Formula  Space group  System  Theory  Remark  Result  expt.
CaMn₂Si₄O₁₂  P1, No. 1  -  r2SCAN+U  -  mean electron effective mass 15.00 m_e  -
La₈As₃PSe₄  R3̄m, No. 166  -  r2SCAN+rVV10  -  states at the Fermi level per eV per atom of its element (La 5d) 0.62; states at the Fermi level per eV per atom of its element (La 4f) 0.11; states at the Fermi level per eV per atom of its element (As 4s) 0.001; states at the Fermi level per eV per atom of its element (As 4p) 0.072; states at the Fermi level per eV per atom of its element (P 3p) 0.060; states at the Fermi level per eV per atom of its element (Se 4p) 0.062  -
BiSb₇Te₁₂  C2/m, No. 12  nitrogen in an interstitial position  the study of a defect (r2SCAN+rVV10, against HSE06's band edges)  -  defect's formation energy in mid-gap, under the growth that favours it 2.96 eV; interstitial's formation energy in mid-gap, from its element 1.93 eV  -
Ca2SnO4  Pbam  Li on Ca's site  DD-RSH-CAM  -  zero phonon line (electron capture at charge 0) 3.78 eV; relaxation energy (electron capture at charge 0) 1.44 eV; mean phonon energy (electron capture at charge 0) 51 meV; lower bound on the Huang Rhys factor (electron capture at charge 0) 28.5; classical barrier to nonradiative capture (electron capture at charge 0) 0.94 eV; emission peak if radiative (electron capture at charge 0) 2.34 eV  -
Al₀.₂₈₅₇Mg₀.₁₄₂₉O₀.₅₇₁₄ glass  -  carbon dopant on an oxygen site, avg. over sites  DFT-r2SCAN  the same calculation in HSE06 failed its lab check; a learned potential made the glass  transition level above valence band (+2/+1) 1.62 eV; transition level above valence band (+1/0) 2.09 eV; transition level above valence band (0/-1) 2.26 eV; transition level above valence band (-1/-2) 3.21 eV; transition level above valence band (+2/0) 1.86 eV; transition level above valence band (+1/-1) 2.18 eV  -
CsTlPu₂Cl₈  P2/m, No. 10  -  r2SCAN+rVV10  -  sizes of spin moments (with spin-orbit coupling, Pu) 4.50 μB  -
Sr₂ScInSe₅  Cmc2₁, No. 36  -  r2SCAN+rVV10  -  bulk modulus 45 GPa  -
Ta₃Ni  Pm3̄n, No. 223  neutral tantalum vacancy, Ni-rich limit, 32-atom supercell  DFT (LDA)  doubtful: it includes the strain energy of another functional's geometry  formation energy 2.81 eV  -
YBi₃Se₆ (101̄0)  R3̄, No. 148  -  r2SCAN+rVV10  -  surface energy 0.43 J/m2  -
CeAu4Cd2  I4/mmm  -  DFT-r2SCAN  -  largest spin moment within a sphere 1.00 μB  -
AlB2-type MgB2  P6/mmm  -  revTPSS  -  bulk modulus 151 GPa  bulk modulus = 143.9 GPa (ceramic, resonant ultrasound spectroscopy)
TiTa₃B₄ (001)  Pmm2, No. 25  Ti-terminated, with B beneath  DFT-r2SCAN  -  work function 3.55 eV  -
Sr₂₄Hf₃ZrO₃₂  Pm3̄m, No. 221  -  G0W0 with spin-orbit coupling  -  calculated band gap 5.80 eV  -
Y₂Pd₂Bi  P4/mbm, No. 127  -  DFT-r2SCAN  -  field gradient Vzz (Bi) 6.48 ×10²¹ V/m²; field gradient's asymmetry (Bi) 0.00; quadrupole coupling size (Bi) 66.2 MHz; highest NQR line (Bi) 11.0 MHz  -
chalcopyrite Ga₂AsP (001)  -  terminated by half a plane of Ga, with AsP beneath, from the bulk band edges  DFT-r2SCAN  -  surface electron affinity 3.27 eV  -
Zr₅Pb₃As  P6₃/mcm, No. 193  -  DFT-r2SCAN  metallic, and in good metals electrons carry most of the heat  bulk over shear modulus 1.64; longitudinal sound speed 4.55 km/s; transverse sound speed 2.64 km/s; mean sound speed 2.93 km/s; Debye temperature 310 K; minimum lattice thermal conductivity 0.69 W/(m K)  -